Calculated properties

Within r2SCAN meta-GGA, NiZn<sub>8</sub> in I4/mmm is found to have a reflectance trough wavelength of 420 nm and a R<sub>min</sub> at the reflectivity dip of 59 %.

In<sub>2</sub>TiO<sub>5</sub> in Pnma (at 600 K) was studied in r2SCAN meta-GGA, where its κ<sub>L</sub> equals 3.0 W/(m K), its isotope-pure lattice thermal conductivity (LTC) equals 3.0 W/(m K), its lattice thermal conductivity including grain-boundary scattering (100 nm grains) equals 2.5 W/(m K), its lattice thermal diffusivity α<sub>L</sub> equals 0.93 mm²/s, its C<sub>V</sub> per unit volume equals 3.24 MJ/(m³ K) and its heat-capacity-weighted anharmonic linewidth (% of frequency) equals 7.6.

ordered InTe<sub>0.5</sub>Se<sub>0.5</sub> in P-6m2 was studied in r2SCAN+rVV10, where its vibrational Helmholtz free energy at 50 K equals 20 meV atom⁻¹, its vibrational Helmholtz free energy at 100 K equals 13 meV atom⁻¹, its vibrational Helmholtz free energy at 200 K equals -15 meV atom⁻¹, its vibrational Helmholtz free energy at 298 K equals -55 meV atom⁻¹, its vibrational Helmholtz free energy at 600 K equals -222 meV atom⁻¹ and its vibrational Helmholtz free energy at 1000 K equals -502 meV atom⁻¹.

Cd<sub>2</sub>HgS<sub>3</sub> in P6<sub>3</sub>mc was studied in HSE06 hybrid DFT (remark: doubtful: it includes the strain energy of another functional's geometry), where its formation enthalpy equals -0.57 eV atom⁻¹.

Zn<sub>2</sub>NiSeO<sub>6</sub> in R3 was studied in r2SCAN+U, where its computed direct band gap equals 1.87 eV and its computed fundamental gap including spin–orbit effects equals 1.85 eV.

Within r2SCAN+rVV10, Cu2GaAlTe4 in I-4 (at 300 K) is found to have a κ<sub>L</sub> of 12 W/(m K), an isotope-pure lattice thermal conductivity (LTC) of 12 W/(m K), a lattice thermal conductivity including grain-boundary scattering (100 nm grains) of 4.6 W/(m K), a lattice thermal diffusivity α<sub>L</sub> of 8.3 mm²/s, a C<sub>V</sub> per unit volume of 1.46 MJ/(m³ K) and a heat-capacity-weighted anharmonic linewidth (% of frequency) of 0.98.

Within r2SCAN meta-GGA, BiSc<sub>6</sub>S<sub>4</sub> in Cmcm is found to have an elastic modulus c<sub>11</sub> of 146 GPa, an elastic modulus c<sub>12</sub> of 73.3 GPa, an elastic modulus c<sub>13</sub> of 62.1 GPa, an elastic modulus c<sub>22</sub> of 125 GPa, an elastic modulus c<sub>23</sub> of 68.0 GPa and an elastic modulus c<sub>33</sub> of 144 GPa.

PtCu3Au4 in C2/m was studied in r2SCAN meta-GGA, where its unscreened free-carrier plasma energy ħω_p equals 6.52 eV, its lowest principal unscreened plasma frequency equals 5.93 eV, its plasmonic figure of merit −ε′/ε″ at 633 nm equals 0.67, its absorptance averaged over the solar spectrum in the opaque limit equals 29 %, its visible light transmittance of a 10 nm film equals 29 % and its energy width ΔE of the hyperbolic window equals 0.00 eV.

Within r2SCAN+rVV10, amorphous Ta64Y31Ti5 oxide (remark: a learned potential made the glass) is found to have a c<sub>v</sub> (harmonic, 500 K) of 0.388 kJ/(kg K) and a c<sub>v</sub> (harmonic, 600 K) of 0.402 kJ/(kg K).

fluorite EuF<sub>2</sub> was studied in optB88-vdW (remark: the same as without the splitting, since it is a metal in optB88-vdW), where its maximum phonon frequency at Γ with the non-analytical term correction equals 281 cm^-1. When it is measured, the zone-centre LO phonon is 347 cm⁻¹ (fluorite, 298 K).

YCuGe<sub>2</sub> in P2<sub>1</sub>/m was studied in r2SCAN meta-GGA, where its Y-4d N(E<sub>F</sub>) per eV per Y atom equals 0.17, its Cu-3d N(E<sub>F</sub>) per eV per Cu atom equals 0.035, its Ge-4s N(E<sub>F</sub>) per eV per Ge atom equals 0.026 and its Ge-4p N(E<sub>F</sub>) per eV per Ge atom equals 0.12.

FeNiPt<sub>2</sub> in P4/mmm was studied in r2SCAN meta-GGA, where its reflectivity at 450 nm equals 65 %, its reflectivity at 550 nm equals 65 %, its reflectivity at 633 nm equals 64 % and its reflectivity at 650 nm equals 64 %.

Zr<sub>2</sub>VCo<sub>2</sub> in Immm was studied in r2SCAN meta-GGA, where its imaginary part of the interband dielectric function at 0.5 eV equals 77, its imaginary part of the interband dielectric function at 0.75 eV equals 68, its imaginary part of the interband dielectric function at 1 eV equals 53, its imaginary part of the interband dielectric function at 1.25 eV equals 38, its imaginary part of the interband dielectric function at 1.5 eV equals 33 and its imaginary part of the interband dielectric function at 2 eV equals 33.

ScNbNi<sub>4</sub>Al<sub>2</sub> in P4/mmm was studied in r2SCAN meta-GGA, where its small-sphere absorption in water over the 400–700 nm range equals 12 μm²/μm³ and its small-sphere absorption in water over the 700–1350 nm range equals 7.8 μm²/μm³.

Holes in the valence band of α-ZrNI in Pmmn was studied in r2SCAN+SOC, where its (S²σ/τ)_max at T = 300 K subject to abs(S) ≥ 100 μV/K equals 4.2 ×10¹⁰ W/(m K² s).

Interstitial Si in gamma-Y2Si2O7 in P21/c was studied in r2SCAN with HSE06 band edges (remark: further charges may be stable), where its ZPL of the conduction-band-to-defect transition (initial charge state +4) equals 3.41 eV, its d<sub>FC</sub> (electron capture, initial charge state +4) equals 1.94 eV, its peak emission energy E<sub>em</sub> for electron capture at charge +4 (if radiative) equals 1.47 eV and its emission FWHM at 300 K for electron capture in charge state +4 equals 0.80 eV.

PuGe<sub>2</sub> in I4<sub>1</sub>/amd was studied in r2SCAN meta-GGA, where its per-atom electron population of the occupied Ge(4p) states equals 2.6 and its centre of gravity of the occupied Ge 4p states with respect to the Fermi energy equals -3.43 eV.

V6FeSn in Pm-3 was studied in r2SCAN meta-GGA, where its mean net atomic charge of V from Bader analysis equals 0.39 e, its mean net atomic charge of Fe from Bader analysis equals -1.10 e and its mean net atomic charge of Sn from Bader analysis equals -1.27 e.

cubic BaZrO<sub>3</sub> in Pm-3m was studied in LAK, where its average volume per atom equals 15.2 Å³/atom. Measurements on it find a volume of 14.73 Å³/atom (diffraction).

Within SOGGA11, IrSnTe in P2<sub>1</sub>/c (remark: doubtful: it includes the strain energy of another functional's geometry) is found to have a formation enthalpy of -0.55 eV atom⁻¹.

Si vacancy in BaSi7P10 in P1 (site 1a at 0.49 0.64 0.52, in the growth that favours it most) was studied in r2SCAN with HSE06 band edges (remark: further charges may be stable), where its charge-state +2 formation energy (E<sub>F</sub> at the VB maximum) equals 1.24 eV, its charge-state +1 formation energy (E<sub>F</sub> at the VB maximum) equals 2.02 eV, its charge-state 0 formation energy (E<sub>F</sub> at the VB maximum) equals 1.48 eV, its charge-state -1 formation energy (E<sub>F</sub> at the VB maximum) equals 2.85 eV, its charge-state -2 formation energy (E<sub>F</sub> at the VB maximum) equals 3.70 eV and its charge-state -3 formation energy (E<sub>F</sub> at the VB maximum) equals 5.95 eV.

Within r2SCAN meta-GGA, Na2InAlSn4 in P21 is found to have a formation enthalpy of -0.18 eV atom⁻¹.

Within r2SCAN meta-GGA, the (10-11) surface of Mo2GaC MAX phase in P63/mmc (ending in Mo over C) is found to have a vacuum work function of 3.85 eV.

An O vacancy defect in Ta<sub>9</sub>VO<sub>25</sub> in I-4 (site 8g at 0.18 0.78 0.01) was studied in r2SCAN with HSE06 band edges (remark: further charges may be stable), where its ZPL position for hole capture by a center of charge +1 equals 3.12 eV, its Franck-Condon shift d<sub>FC</sub> for capture of a hole by a center of charge +1 equals 1.04 eV, its mean energy of the phonons coupled to hole capture by a centre of charge +1 equals 90 meV, its lower bound to the Huang-Rhys S factor for hole capture at a centre in charge state +1 equals 11.5, its classical barrier for nonradiative hole capture in charge state +1 equals 1.03 eV and its peak photon energy emitted if hole capture by the +1 charge state is radiative equals 2.07 eV.

Within r2SCAN+U, CsRb2CeCl6 in P21/c is found to have a barycentre of the filled part of the Ce 4f band referenced to the valence band edge E<sub>v</sub> of -0.23 eV, a per-atom electron population of the occupied Cl(3p) states of 5.6 and a barycentre of the filled part of the Cl 3p band referenced to the valence band edge E<sub>v</sub> of -2.90 eV.

An Ag interstitial defect in orthorhombic perovskite CaZrO<sub>3</sub> was studied in r2SCAN, against HSE06's band edges, where its donor ionization energy equals 0.99 eV, its E<sub>A</sub> − E<sub>V</sub> equals 4.65 eV and its deepest defect level measured from the nearest band edge equals 1.58 eV.

Within TM, VRuCoPt in Pmmm is found to have a DOS near E<sub>F</sub> (about ±0.4 eV) of 0.790 states/eV per atom.

Within r2SCAN meta-GGA, V<sub>2</sub>Pd<sub>8</sub>Sb in C2/m is found to have an electric field gradient V<sub>zz</sub> at V of 1.68 ×10²¹ V/m², an EFG asymmetry (V) of 0.67, a magnitude of C<sub>Q</sub>(V) of 2.12 MHz, a highest V NQR frequency of 0.432 MHz, an electric field gradient V<sub>zz</sub> at Sb of -9.16 ×10²¹ V/m² and an EFG asymmetry (Sb) of 0.81.

Y<sub>6</sub>Si<sub>2</sub>AsTe<sub>3</sub> in C2/m was studied in r2SCAN+rVV10, where its computed fundamental gap including spin–orbit effects equals 0.00 eV.

Ca<sub>3</sub>PCl<sub>3</sub> perovskite was studied in r2SCAN+rVV10, where its frequency of the highest phonon mode equals 351 cm^-1, its highest zone-center longitudinal optical phonon frequency equals 351 cm^-1, its arithmetic mean of the phonon frequencies equals 174 cm^-1, its θ<sub>D</sub> (from mean phonon frequency) equals 333 K, its width of the largest phonon bandgap equals 0 cm^-1 and its energy of zero-point lattice vibrations equals 32.3 meV atom⁻¹.

Within r2SCAN meta-GGA, Ce<sub>7</sub>Pt<sub>3</sub> in P6<sub>3</sub>mc is found to have a nearest-neighbour bond length d(Ce–Pt) of 2.91 Å.

Electrons in Ba3In2O6 in I4/mmm was studied in HSE06+SOC, where its S (300 K, doping 1e+18 cm⁻³) equals -382 μV K⁻¹, its S (300 K, doping 1e+19 cm⁻³) equals -195 μV K⁻¹ and its S (300 K, doping 1e+20 cm⁻³) equals -67 μV K⁻¹.